Calculations on PdHfF6 [P-31c, trigonal] with DFT-r2SCAN yield an energy above the hull (EAH) of 43 meV atom⁻¹, a cohesive energy per atom of 5.00 eV/atom, a mass density of 5.74 g cm⁻³ and a formation energy per atom including spin-orbit coupling of -3.032 eV/atom.
With DFT-r2SCAN, we obtain for Sc4MgRu2Ga [R-3m] an optical absorption per unit volume of a small spherical particle in water between 400 and 700 nm of 13 μm²/μm³ and an optical absorption per unit volume of a small spherical particle in water between 700 and 1350 nm of 7.1 μm²/μm³.
Calculations on PbFCl-type LaSeF [P4/nmm] with DFT-r2SCAN yield a fluorine electric field gradient (Vzz) of 0.32 ×10²¹ V/m² and a F-site field-gradient asymmetry parameter of 0.00.
With DFT-r2SCAN, we obtain for a (10-11)-oriented Mn3V(PO4)6 surface [R3, rhombohedral] (top layer O (out of PO), then Mn, P (out of PO) and O) (remark: The work function lies outside the usual range, so it may be wrong) an electron work function of 7.81 eV.
Calculations on Sr2ZrGeS5 [Cmc21, orthorhombic] with DFT-r2SCAN yield an electron effective mass m* of 0.76 m0.
Calculations on LiBiF6 [R-3, rhombohedral] with HSE06+D3 yield an enthalpy of formation of -2.18 eV/atom.
Calculations on Ca3Mg7Zn4 [C2/m, monoclinic] with DFT-r2SCAN yield a ħω_p of 4.74 eV, a root-mean-square Fermi velocity of 5.90 ×10⁵ m/s, a ρ0 × λ of 13.9 ×10⁻¹⁶ Ω m², a lowest plasma frequency ωp of 3.86 eV, a maximum Drude plasma frequency of 5.81 eV and a product of bulk resistivity and mean free path (ρ0λ) along the optimal axis of 9.75 ×10⁻¹⁶ Ω m².
Calculations on electrons as charge carriers in weberite-type Ag2Te2O7 with HSE06+SOC yield a thermoelectric power at 600 K and a carrier density of 1e+18 cm⁻³ of -472 μV K⁻¹, a thermoelectric power at 600 K and a carrier density of 1e+19 cm⁻³ of -298 μV K⁻¹ and a thermoelectric power at 600 K and a carrier density of 1e+20 cm⁻³ of -123 μV K⁻¹.
With r²SCAN+U, we obtain for BaFe12O19 [P63/mmc] a maximum local magnetic moment of 3.96 μ_B, a μ_0M_s of 0.66 T and an energy of the lowest non-ferromagnetic order relative to the ferromagnetic state of -231 meV per magnetic atom. Experiment gives it an ordered moment of 4.27 μB (single crystal, for Fe, 4 K, single-crystal neutron diffraction) and a saturation magnetisation of 0.478 T (hexagonal).
With DFT-r2SCAN, we obtain for BaRh3P2 [C2/m, monoclinic] a CIE L* of 77, a CIE a* of -1, a CIELAB b* of 5 and a CIE 1976 a,b chroma of 6.
Calculations on Ti4ZnInO2 [P-6m2, hexagonal] with DFT-HSE06 yield an average volume per atom of 13.5 Å^3/atom.
Calculations on Cr3FeCo4 [I4/mmm, tetragonal] with DFT-r2SCAN (remark: doubtful: it includes the strain energy of another functional's geometry) yield an enthalpy of formation of 0.20 eV/atom.
Calculations on L10 CoNi with DFT-r2SCAN yield a mass density of 9.19 g cm⁻³, a decomposition energy (negative if stable) of 12 meV atom⁻¹, a cohesive energy per atom of 4.70 eV/atom and a DOS at EF of 0.62 per eV per atom.
With r²SCAN+SOC, we obtain for Rb2CrO3 [C2/c, monoclinic] a μ_orb of Cr (spins ∥ b) of -0.030 μ_B.
With DFT-r2SCAN, we obtain for BaSrWMoO8 [I-4] a minimum optical phonon frequency ω_min at the Γ point (imaginary modes negative) of 77.10 cm-1.
Calculations on SrMg2(PO4)2 [P-3, trigonal] with DFT-r2SCAN (remark: without LO-TO splitting) yield a highest phonon wavenumber at q = 0 (without LO–TO splitting) of 1192 cm-1.
Calculations on electrons in Ba4BiSbO [I4mm] with r²SCAN+SOC (remark: The undoped crystal's own electrons and holes change the coefficient by 10 μV/K or more up to 10¹⁸ per cm³ at 900 K, and the second set's often at heavier doping and lower temperature too. Those values hang on the gap, and on giving electrons and holes the same relaxation time. r2SCAN usually makes a gap too narrow. HSE06 gives these bands a gap of 0.70 eV) yield a thermoelectric power at 900 K and a carrier density of 1e+18 cm⁻³ of -207 μV K⁻¹, a thermoelectric power at 900 K and a carrier density of 1e+19 cm⁻³ of -305 μV K⁻¹, a thermoelectric power at 900 K and a carrier density of 1e+20 cm⁻³ of -159 μV K⁻¹ and a thermoelectric power at 900 K and a carrier density of 1e+21 cm⁻³ of -95 μV K⁻¹.
With DFT-r2SCAN, we obtain for non-crystalline GeTeSeS (atomic ratio Ge:Te:Se:S = 24:6:63:7) (remark: a learned potential made the glass) a static k value of 8.925.
Calculations on La3Cu4Zn2 [C2/m, monoclinic] with DFT-r2SCAN yield a C46 of -0.7 GPa.
Calculations on HfPt6Zn [P4/mmm, tetragonal] with DFT-r2SCAN yield an average volume per atom of 15.4 Å^3/atom.
With DFT-HSE06, we obtain for KNbO3 [Amm2] (+4.5% shear strain between [001] and [100]) (remark: doubtful: the cells may differ in a second way, such as a distortion that only some of them made, so their differences needn't come from the stated change) an electron effective mass m* of 0.58 m0.
With DFT-r2SCAN, we obtain for BaNiIr2 [R3m, rhombohedral] a shear modulus of elasticity of 37 GPa and a Young's modulus E of 98 GPa.
With DFT-HSE06, we obtain for a defect pair of a Zr dopant on a Sc site and a Si dopant on a Sc site in C-type Sc2O3 an ε(-1/-2) − Ev of 5.42 eV and an Ec − ε(-1/-2) of 0.28 eV.
With DFT-r2SCAN, we obtain for Na5CoO2S [P4/mmm, tetragonal] a cohesive energy per atom of 3.34 eV/atom and a mass density of 2.39 g cm⁻³.